[r2SCAN meta-GGA] lithium sodalite (Li4Al3Si3O12Cl): maximum squared thickness-shear coupling factor = 2.0 %, maximum effective transverse piezoelectric coefficient e_31,f = 0.21 C/m2, maximum energy harvesting figure of merit = 0.94 GPa
[r2SCAN meta-GGA] CdNiAlO4 (C2/c), (11-2) slab (remark: on (11−2), next to Cd and O): kinetic barrier to dissociation of surface-bound H2 with the r2SCAN meta-GGA = 0.46 eV, ΔE‡_diss from H2(g) (r²SCAN) = 0.32 eV, energy of the H2 dissociation transition state with the r2SCAN functional = 0.32 eV
[r2SCAN+rVV10] Bi(0001) on O-ended PdCoO2(0001) (delafossite structure): interfacial spacing d = 2.04 Å
[DFT (PBEsol)] HfTiSn (I4mm): frequency of the lowest Γ-point optical mode (negative values denote imaginary frequencies) = 147.8 cm-1, ρ_ab (phonon-limited, 300 K) = 75.53 μΩ·cm, e-ph resistivity at 300 K (I ∥ c) = 38.62 μΩ·cm, electron-phonon coupling strength λ = 0.319, electron mean free path at 300 K = 6.172 nm
[r2SCAN meta-GGA] Ni5ZnAl4 (P4/mmm): wavelength at the reflectance minimum = 520 nm, reflectance at the dip = 37 %
[DFT (PBEsol)] MgCoGe (P4/nmm): magnetic moment = 0.00 Bohr magnetons per atom
[HSE06+D3] ZrB12 (Fm-3m): modulus of elasticity in shear (isotropic) = 229 GPa, aggregate Young's modulus = 528 GPa, Poisson's ratio (polycrystalline average) = 0.155, stiffness matrix element C11 = 477 GPa, stiffness matrix element C12 = 144 GPa, stiffness matrix element C13 = 144 GPa; vs measured: C11 443 GPa (low-temperature measurement), C12 129 GPa (low-temperature measurement)
[r2SCAN meta-GGA] Ca2AlSi2 (P4/mbm): bulk elastic modulus = 63 GPa
[r2SCAN meta-GGA] Y2Mg2Pd3 (C2/m): unscreened plasma frequency = 4.25 eV, Fermi velocity v_F (rms) = 4.91 ×10⁵ m/s, figure of merit ρ_0λ = 14.9 ×10⁻¹⁶ Ω m², minimum plasma energy ħω_p = 3.89 eV, largest intraband plasma frequency = 4.62 eV, product of resistivity and electron mean free path along the most favourable axis = 13.2 ×10⁻¹⁶ Ω m²
[r2SCAN+D3(BJ)-ATM] FrAuSe (Cmcm): volume = 40.8 Å3/atom
[DFT (PBEsol)] RbHoS2 (R-3m) (remark: not the ground state): length of lattice vector a = 4.014 Å, c-axis lattice parameter = 22.58 Å, mass density = 4.974 g/cm^3, avg. NN distance r_NN = 2.867 Å, shortest interatomic distance d_min = 2.729 Å; vs measured: a = 4.037, c = 22.844 Å
[DFT (PBEsol)] Hf2ZrN (Immm), with the lattice vectors of Hf2TiN: electron-phonon resistivity at 300 K = 28.7 μΩ·cm